At the PET-OMAD-S (machine-learned potential) level, LaV₂Si₂C [P4/mmm, No. 123] shows a softest optical mode frequency at q = 0 (negative if unstable) of 146.3 cm^-1, a directionally averaged linear coefficient of thermal expansion (CTE) at room temperature of 8.650 ×10⁻⁶ K⁻¹, an average Grüneisen parameter at room temperature of 1.574, a heat capacity at room temperature under constant pressure of 128.22 J/(mol K) and an entropy S at T = 298.15 K of 136.86 J/(mol K).
At the r2SCAN level, Ga2AlP2Sb [Cm] shows a softest optical mode frequency at q = 0 (negative if unstable) of 80.40 cm^-1, a directionally averaged linear coefficient of thermal expansion (CTE) at room temperature of 4.773 ×10⁻⁶ K⁻¹, an average Grüneisen parameter at room temperature of 0.669, a heat capacity at room temperature under constant pressure of 133.02 J/(mol K) and an entropy S at T = 298.15 K of 168.96 J/(mol K).
At the PBEsol level, InAlPAs [P2221] shows a softest optical mode frequency at q = 0 (negative if unstable) of 56.72 cm^-1, a directionally averaged linear coefficient of thermal expansion (CTE) at room temperature of 3.639 ×10⁻⁶ K⁻¹, an average Grüneisen parameter at room temperature of 0.493, a heat capacity at room temperature under constant pressure of 89.56 J/(mol K) and an entropy S at T = 298.15 K of 120.88 J/(mol K).
According to PBEsol, BeCd3Se2Te2 [Cmm2] has a softest optical mode frequency at q = 0 (negative if unstable) of 38.83 cm^-1, a directionally averaged linear coefficient of thermal expansion (CTE) at room temperature of 5.649 ×10⁻⁶ K⁻¹, an average Grüneisen parameter at room temperature of 0.615, a heat capacity at room temperature under constant pressure of 188.08 J/(mol K) and an entropy S at T = 298.15 K of 323.92 J/(mol K).
At the PBEsol level, Hf₃N₄ [C2/m, No. 12] shows a softest optical mode frequency at q = 0 (negative if unstable) of 92.65 cm^-1, a directionally averaged linear coefficient of thermal expansion (CTE) at room temperature of 5.824 ×10⁻⁶ K⁻¹, an average Grüneisen parameter at room temperature of 1.527, a heat capacity at room temperature under constant pressure of 132.86 J/(mol K) and an entropy S at T = 298.15 K of 142.03 J/(mol K).
At the r2SCAN level, ZrNiCuAl [F-43m] shows a softest optical mode frequency at q = 0 (negative if unstable) of 120.3 cm^-1, a directionally averaged linear coefficient of thermal expansion (CTE) at room temperature of 11.13 ×10⁻⁶ K⁻¹, an average Grüneisen parameter at room temperature of 1.890, a heat capacity at room temperature under constant pressure of 95.92 J/(mol K) and an entropy S at T = 298.15 K of 130.40 J/(mol K).
According to PET-OMAD-S (machine-learned potential), beta-Ga₂O₃ has a softest optical mode frequency at q = 0 (negative if unstable) of 104.1 cm^-1, a directionally averaged linear coefficient of thermal expansion (CTE) at room temperature of 5.904 ×10⁻⁶ K⁻¹, an average Grüneisen parameter at room temperature of 0.989, a heat capacity at room temperature under constant pressure of 94.00 J/(mol K) and an entropy S at T = 298.15 K of 91.00 J/(mol K). As measured, it has a linear thermal expansion coefficient of 3.65 10⁻⁶/K (295 K, powder X-ray diffraction), a heat capacity of 91.8 J/(mol K) (298 K) and a standard entropy of 84.78 J/(mol K) (298 K).
According to PET-OMAD-S (machine-learned potential), GeSi₉ [Imm2, No. 44] has a softest optical mode frequency at q = 0 (negative if unstable) of 92.65 cm^-1, a directionally averaged linear coefficient of thermal expansion (CTE) at room temperature of 1.679 ×10⁻⁶ K⁻¹, an average Grüneisen parameter at room temperature of 0.259, a heat capacity at room temperature under constant pressure of 203.9 J/(mol K) and an entropy S at T = 298.15 K of 217.3 J/(mol K).
At the PBEsol level, Sr2ScAlO6 [Fm-3m] shows a softest optical mode frequency at q = 0 (negative if unstable) of 99.47 cm^-1, a directionally averaged linear coefficient of thermal expansion (CTE) at room temperature of 9.643 ×10⁻⁶ K⁻¹, an average Grüneisen parameter at room temperature of 1.493, a heat capacity at room temperature under constant pressure of 212.0 J/(mol K) and an entropy S at T = 298.15 K of 231.6 J/(mol K).
According to r2SCAN, ScGe2TaO6 [Amm2] has a softest optical mode frequency at q = 0 (negative if unstable) of 87.78 cm^-1, a directionally averaged linear coefficient of thermal expansion (CTE) at room temperature of 4.106 ×10⁻⁶ K⁻¹, an average Grüneisen parameter at room temperature of 0.521, a heat capacity at room temperature under constant pressure of 196.6 J/(mol K) and an entropy S at T = 298.15 K of 216.4 J/(mol K).
According to PBEsol, RuAl₇ [Cmmm, No. 65] has a softest optical mode frequency at q = 0 (negative if unstable) of 119.3 cm^-1, a directionally averaged linear coefficient of thermal expansion (CTE) at room temperature of 16.10 ×10⁻⁶ K⁻¹, an average Grüneisen parameter at room temperature of 2.220, a heat capacity at room temperature under constant pressure of 187.60 J/(mol K) and an entropy S at T = 298.15 K of 213.12 J/(mol K).
At the r2SCAN level, TiSSe [Pnma, No. 62] shows a softest optical mode frequency at q = 0 (negative if unstable) of 29.76 cm^-1, a directionally averaged linear coefficient of thermal expansion (CTE) at room temperature of 19.39 ×10⁻⁶ K⁻¹, an average Grüneisen parameter at room temperature of 0.638, a heat capacity at room temperature under constant pressure of 69.03 J/(mol K) and an entropy S at T = 298.15 K of 92.73 J/(mol K).
At the PET-OMAD-S (machine-learned potential) level, TaCu₂Al [P4/mmm, No. 123] shows a softest optical mode frequency at q = 0 (negative if unstable) of 123.8 cm^-1, a directionally averaged linear coefficient of thermal expansion (CTE) at room temperature of 12.55 ×10⁻⁶ K⁻¹, an average Grüneisen parameter at room temperature of 1.975, a heat capacity at room temperature under constant pressure of 95.36 J/(mol K) and an entropy S at T = 298.15 K of 131.68 J/(mol K).
At the PBEsol level, TaNbW₂ [Fm3̄m, No. 225] shows a softest optical mode frequency at q = 0 (negative if unstable) of 155.7 cm^-1, a directionally averaged linear coefficient of thermal expansion (CTE) at room temperature of 5.373 ×10⁻⁶ K⁻¹, an average Grüneisen parameter at room temperature of 1.718, a heat capacity at room temperature under constant pressure of 97.08 J/(mol K) and an entropy S at T = 298.15 K of 132.68 J/(mol K).
According to PET-OMAD-S (machine-learned potential), TaIrSi [F4̄3m, No. 216] has a softest optical mode frequency at q = 0 (negative if unstable) of 194.0 cm^-1, a directionally averaged linear coefficient of thermal expansion (CTE) at room temperature of 6.707 ×10⁻⁶ K⁻¹, an average Grüneisen parameter at room temperature of 1.782, a heat capacity at room temperature under constant pressure of 69.39 J/(mol K) and an entropy S at T = 298.15 K of 90.69 J/(mol K).
At the PET-OMAD-S (machine-learned potential) level, LiZnN [F4̄3m, No. 216] shows a softest optical mode frequency at q = 0 (negative if unstable) of 342.2 cm^-1, a directionally averaged linear coefficient of thermal expansion (CTE) at room temperature of 13.89 ×10⁻⁶ K⁻¹, an average Grüneisen parameter at room temperature of 1.539, a heat capacity at room temperature under constant pressure of 58.44 J/(mol K) and an entropy S at T = 298.15 K of 54.03 J/(mol K).